Formula & Symmetry & System & Method & Remark & Result & observed \\
\hline
B$_4$CeMo$_3$O$_{12}$ & R32 & - & HSE06 & - & max. abs. magnetic moment per Mo atom (within atomic spheres) 1.75 μB; max. abs. magnetic moment per Ce atom (within atomic spheres) 0.95 μB & - \\
CuF$_6$NiPb & P$\bar{3}$1c & - & r2SCAN+U & - & E$_{hull}$ 36 meV/atom; mass density 5.75 g/cm³; ΔE$_f$ with SOC -2.172 eV/atom & - \\
Cu$_2$O$_{10}$Se$_2$Tl & C2/m & - & r2SCAN & - & Tl-6s N(E$_F$) per eV per Tl atom 0.002; Tl-6p N(E$_F$) per eV per Tl atom 0.002; Cu-3d N(E$_F$) per eV per Cu atom 0.042; Se-4p N(E$_F$) per eV per Se atom 0.001; O-2p N(E$_F$) per eV per O atom 0.093 & - \\
MgPt$_2$SrZn & I$\bar{4}$m2 & - & PET-MAD-S 1.6 (machine-learned potential) & - & enthalpy of formation -0.83 eV/atom & - \\
chalcopyrite ZnSiP2 & I-42d & +1.6% biaxial strain in the (001) plane, other dimensions held & r2SCAN50 & - & calculated bandgap energy 4.05 eV & unstrained ZnSiP2 (chalcopyrite, I-42d): band gap = 2.1 eV \\
In$_2$Sc & I4$_1$/amd & - & r2SCAN & - & modulus of elasticity in shear 37.2 GPa; Young's modulus of elasticity 94.5 GPa; Poisson ratio 0.27; mass density 6.72 g/cm³; K 68.3 GPa; universal anisotropy index A^U 0.16 & - \\
BaCaPBr & R-3m & - & PET-OMat-S (machine-learned potential) & doubtful: it relaxed to a cell whose proportions differ from the given one's by over 8% & B$_0$ 12 GPa & - \\
K2Zn2Si8O19 & C2 & at 300 K & r2SCAN & - & median phonon group velocity (heat-carrying modes) 1.8 km s⁻¹ & - \\
C$_6$H$_8$FNO$_2$ & P4$_1$ & - & r2SCAN+rVV10 & - & closest H–N contact distance 1.02 Å; closest C–H contact distance 1.08 Å; closest C–F contact distance 1.42 Å; closest C–O contact distance 1.42 Å & - \\
Pb$_5$S$_6$Sn & C2/m & - & PBEsol & - & enthalpy of formation -0.54 eV/atom & - \\
AgCl$_4$I$_2$ & Imm2 & - & HSE06 & - & calculated bandgap energy 0.00 eV & - \\
monoclinic InNbO$_4$ & - & In on the Nb site (In$_{\mathrm{Nb}}$) & r2SCAN with HSE06 band edges & further charges may be stable & charge-state transition level (4+/3+) under the CBM 4.40 eV; charge-state transition level (3+/2+) under the CBM 4.29 eV & - \\
Ca2AsI & R-3m & - & r2SCAN and r2SCAN+rVV10 & - & optical permittivity ε$_{opt}$ 5.67; ε$_0$ − ε$_∞$ 5.56; refractive index n 2.38; birefringence 0.098; below-bandgap Fresnel reflectance 0.167; electronic dipole polarizability 17.7 Å³ per formula unit & - \\
Al$_2$Se$_4$Zn & Pm & - & r2SCAN+rVV10 & - & volume 23.9 Å³/atom & Al2Se4Zn (I-4): volume = 23.58 Å³/atom (diffraction) \\
La3MgZn4 & R-3m & - & r2SCAN & - & (ρλ)_max (worst transport axis) 22.1 ×10⁻¹⁶ Ω m² & - \\
Ni$_3$Pd$_2$Pt & P$\bar{1}$ & - & r2SCAN & - & calculated band gap with SOC 0.00 eV & - \\
C$_6$H$_{12}$ClCuNO$_5$ & Cc & (010) facet, outermost layer H, subsurface Cl, O, CuCH$_2$, H, OH, N, O, C, C and C$_2$H$_2$, from the bulk band edges & HSE06 & - & surface electron affinity χ 4.08 eV & - \\
BiLaTe & Pnma & - & r2SCAN+rVV10 & - & B$_0$ 55 GPa & - \\
AuNiRuSi$_3$ & Pm & - & PBEsol & - & enthalpy of formation -0.36 eV/atom & - \\
B$_2$Ir$_2$Y & Fddd & - & r2SCAN & - & (ρλ)_max (worst transport axis) 22.4 ×10⁻¹⁶ Ω m² & - \\
GaGe$_3$Pt$_4$Y$_2$ & P$\bar{4}$m2 & - & r2SCAN & - & real part ε$_1$ of the complex permittivity for 633 nm light -3.9; Im(ε) at 633 nm 11 & - \\
CeB2C2 & P4/mbm & neutral Ce vacancy, Ce-rich & r2SCAN & - & unrelaxed defect formation energy 3.83 eV; ΔM$_{tot}$ 1.1 μB & - \\
InPd$_4$Sc$_5$ & P4/mmm & - & r2SCAN & - & unscreened Drude ħω_p 5.35 eV; lowest unscreened intraband plasma energy over electric-field directions 4.68 eV; energy of the lowest-lying plasmon 11.17 eV; quasi-static Q$_{LSPR}$ (−ε$_1$/ε$_2$) at 633 nm 0.43; solar-weighted absorptance of an optically thick sample 42 %; light transmittance τ$_v$ of a 10 nm layer 48 % & - \\
amorphous zirconium-silicon-oxygen (16.7 at.% Zr, 16.7 at.% Si and 66.7 at.% O) & - & P dopant on a Si site (P$_{\mathrm{Si}}$), ⟨…⟩ over sites & HSE06 & this method failed its lab check; a learned potential made the glass; only 1 of 6 sites gave a value & effective U for charge state 0 -1.83 eV & - \\